Calculated properties

At the r²SCAN level, NbB in Pnma shows an energy above the ground-state hull of 5 meV/atom, a cohesive energy of the solid of 7.16 eV per atom, a total density of states (TDOS) at EF of 0.20 per eV per atom, a bare linear specific-heat coefficient γb of 0.96 mJ/(mol K²) and a ρ_calc of 7.53 g/cm³. When NbB (Bf, orthorhombic, Cmcm) is measured, the density is 7.6 g/cm³. When NbB (Cmcm) is measured, the Sommerfeld coefficient is 1.39 mJ/(mol K²) (roughly).
According to r²SCAN, Sr8Al7 in P213 has an energy above the ground-state hull of 0.0 meV/atom, a cohesive energy of the solid of 2.88 eV per atom, a total density of states (TDOS) at EF of 0.18 per eV per atom, a bare linear specific-heat coefficient γb of 6.5 mJ/(mol K²) and a ρ_calc of 2.85 g/cm³.
According to r²SCAN+rVV10, BiSn4Te2Se in P2/m has an energy above the ground-state hull of 73 meV/atom, a cohesive energy of the solid of 3.20 eV per atom, a total density of states (TDOS) at EF of 0.40 per eV per atom, a bare linear specific-heat coefficient γb of 7.60 mJ/(mol K²), a ρ_calc of 7.04 g/cm³ and a heat of formation with spin-orbit effects included of -0.177 eV per atom.
According to r²SCAN+rVV10, YBi2Cu2O4Se2 in I4/mmm has an energy above the ground-state hull of 0.0 meV/atom, a cohesive energy of the solid of 4.72 eV per atom, a total density of states (TDOS) at EF of 0.20 per eV per atom, a bare linear specific-heat coefficient γb of 5.2 mJ/(mol K²), a ρ_calc of 7.80 g/cm³ and a heat of formation with spin-orbit effects included of -1.503 eV per atom. In experiments on it, the Sommerfeld coefficient is 3.6 mJ/(mol K²) (in a sample slightly short of selenium, at a low temperature, from the heat capacity, on a polycrystal).
At the r²SCAN level, HfZnGa in C2/m shows an energy above the ground-state hull of 17 meV/atom, a cohesive energy of the solid of 4.00 eV per atom, a total density of states (TDOS) at EF of 0.32 per eV per atom, a bare linear specific-heat coefficient γb of 2.25 mJ/(mol K²), a ρ_calc of 10.47 g/cm³ and a heat of formation with spin-orbit effects included of -0.440 eV per atom.
At the r²SCAN+rVV10 level, La2MnSb4 in P-4m2 shows an energy above the ground-state hull of 36 meV/atom, a cohesive energy of the solid of 4.22 eV per atom, a total density of states (TDOS) at EF of 0.33 per eV per atom, a bare linear specific-heat coefficient γb of 5.39 mJ/(mol K²), a ρ_calc of 6.68 g/cm³ and a heat of formation with spin-orbit effects included of -0.921 eV per atom.
At the r²SCAN level, Sc2ZrZn2 in P4/mbm shows an energy above the ground-state hull of 94 meV/atom, a cohesive energy of the solid of 3.57 eV per atom, a total density of states (TDOS) at EF of 0.78 per eV per atom, a bare linear specific-heat coefficient γb of 9.15 mJ/(mol K²) and a ρ_calc of 5.20 g/cm³.
At the r²SCAN level, La3Pt2Si4 in C2/m shows an energy above the ground-state hull of 19 meV/atom, a cohesive energy of the solid of 5.78 eV per atom, a total density of states (TDOS) at EF of 0.45 per eV per atom, a bare linear specific-heat coefficient γb of 9.63 mJ/(mol K²), a ρ_calc of 7.61 g/cm³ and a heat of formation with spin-orbit effects included of -1.129 eV per atom.
At the r²SCAN level, YAl3 in P63/mmc shows an energy above the ground-state hull of 15 meV/atom, a cohesive energy of the solid of 4.18 eV per atom, a total density of states (TDOS) at EF of 0.25 per eV per atom, a bare linear specific-heat coefficient γb of 2.32 mJ/(mol K²) and a ρ_calc of 3.66 g/cm³. Experimentally, YAl3 (hexagonal, high-temperature) has a density of 3.6 g/cm³.
According to r²SCAN, ScAg2Au in Pmmn has an energy above the ground-state hull of 44 meV/atom, a cohesive energy of the solid of 3.72 eV per atom, a total density of states (TDOS) at EF of 0.39 per eV per atom, a bare linear specific-heat coefficient γb of 3.68 mJ/(mol K²), a ρ_calc of 10.55 g/cm³ and a heat of formation with spin-orbit effects included of -0.431 eV per atom.
According to r²SCAN, GdAuPb in F-43m has an energy above the ground-state hull of 0.0 meV/atom, a cohesive energy of the solid of 4.21 eV per atom, a total density of states (TDOS) at EF of 0.02 per eV per atom, a bare linear specific-heat coefficient γb of 0.15 mJ/(mol K²), a ρ_calc of 11.65 g/cm³ and a heat of formation with spin-orbit effects included of -0.807 eV per atom.
At the r²SCAN level, MoRh4Pt4 in P1 shows an energy above the ground-state hull of 39 meV/atom, a cohesive energy of the solid of 5.74 eV per atom, a total density of states (TDOS) at EF of 1.05 per eV per atom, a bare linear specific-heat coefficient γb of 22.14 mJ/(mol K²), a ρ_calc of 16.34 g/cm³ and a heat of formation with spin-orbit effects included of -0.168 eV per atom.
At the r²SCAN level, Mn2Ga in I4/mmm shows an energy above the ground-state hull of 51 meV/atom, a cohesive energy of the solid of 3.24 eV per atom, a total density of states (TDOS) at EF of 0.82 per eV per atom, a bare linear specific-heat coefficient γb of 5.79 mJ/(mol K²) and a ρ_calc of 6.85 g/cm³. In the lab, Mn2Ga (tetragonal DO22, I4/mmm) shows a Sommerfeld coefficient of 15.99 mJ/(mol K²) (polycrystal, fit below 5 K; sample contains unknown impurity, low-temperature specific heat).
At the r²SCAN level, Fe3AuAl4 in P4/mmm shows an energy above the ground-state hull of 85 meV/atom, a cohesive energy of the solid of 4.21 eV per atom, a total density of states (TDOS) at EF of 0.61 per eV per atom, a bare linear specific-heat coefficient γb of 11.52 mJ/(mol K²), a ρ_calc of 7.47 g/cm³ and a heat of formation with spin-orbit effects included of -0.251 eV per atom.
At the r²SCAN level, Ba3RuO7 in P4/mbm shows an energy above the ground-state hull of 136 meV/atom, a cohesive energy of the solid of 4.95 eV per atom, a total density of states (TDOS) at EF of 0.18 per eV per atom, a bare linear specific-heat coefficient γb of 4.6 mJ/(mol K²) and a ρ_calc of 6.04 g/cm³.
At the r²SCAN level, Zr3PdS in Cmcm shows an energy above the ground-state hull of 12 meV/atom, a cohesive energy of the solid of 5.85 eV per atom, a total density of states (TDOS) at EF of 0.72 per eV per atom, a bare linear specific-heat coefficient γb of 8.55 mJ/(mol K²) and a ρ_calc of 6.93 g/cm³.
At the r²SCAN level, TaNb5 in Cmmm shows an energy above the ground-state hull of 3 meV/atom, a cohesive energy of the solid of 6.69 eV per atom, a total density of states (TDOS) at EF of 1.41 per eV per atom, a bare linear specific-heat coefficient γb of 19.98 mJ/(mol K²), a ρ_calc of 9.91 g/cm³ and a heat of formation with spin-orbit effects included of -0.001 eV per atom.
At the r²SCAN level, V5Cr in Cmmm shows an energy above the ground-state hull of 20 meV/atom, a cohesive energy of the solid of 4.45 eV per atom, a total density of states (TDOS) at EF of 1.30 per eV per atom, a bare linear specific-heat coefficient γb of 18.42 mJ/(mol K²) and a ρ_calc of 6.56 g/cm³.
At the r²SCAN+rVV10 level, Tl2PaSn2S6 in C2/m shows an energy above the ground-state hull of 51 meV/atom, a cohesive energy of the solid of 4.23 eV per atom, a total density of states (TDOS) at EF of 0.47 per eV per atom, a bare linear specific-heat coefficient γb of 12.1 mJ/(mol K²), a ρ_calc of 5.77 g/cm³ and a heat of formation with spin-orbit effects included of -0.841 eV per atom.
At the r²SCAN level, Cu4MnS5 in I-4 shows an energy above the ground-state hull of 21 meV/atom, a cohesive energy of the solid of 3.80 eV per atom, a total density of states (TDOS) at EF of 0.66 per eV per atom, a bare linear specific-heat coefficient γb of 15.6 mJ/(mol K²) and a ρ_calc of 4.40 g/cm³.
According to r²SCAN, Li2Sc2IrPdSn2 in P-4m2 has an energy above the ground-state hull of 0.0 meV/atom, a cohesive energy of the solid of 4.43 eV per atom, a total density of states (TDOS) at EF of 0.42 per eV per atom, a bare linear specific-heat coefficient γb of 7.92 mJ/(mol K²), a ρ_calc of 7.82 g/cm³ and a heat of formation with spin-orbit effects included of -0.806 eV per atom.
According to r²SCAN+rVV10, BaCa2Ir in Cmcm has an energy above the ground-state hull of 44 meV/atom, a cohesive energy of the solid of 3.79 eV per atom, a total density of states (TDOS) at EF of 0.59 per eV per atom, a bare linear specific-heat coefficient γb of 5.56 mJ/(mol K²), a ρ_calc of 5.20 g/cm³ and a heat of formation with spin-orbit effects included of -0.198 eV per atom.
At the r²SCAN level, Cu4CrSe4 in I-42m shows an energy above the ground-state hull of 89 meV/atom, a cohesive energy of the solid of 3.53 eV per atom, a total density of states (TDOS) at EF of 0.32 per eV per atom, a bare linear specific-heat coefficient γb of 6.75 mJ/(mol K²) and a ρ_calc of 5.91 g/cm³.
According to r²SCAN, Ni3Cu2Zn2 in C2/m has an energy above the ground-state hull of 71 meV/atom, a cohesive energy of the solid of 3.60 eV per atom, a total density of states (TDOS) at EF of 0.62 per eV per atom, a bare linear specific-heat coefficient γb of 10.22 mJ/(mol K²) and a ρ_calc of 9.02 g/cm³.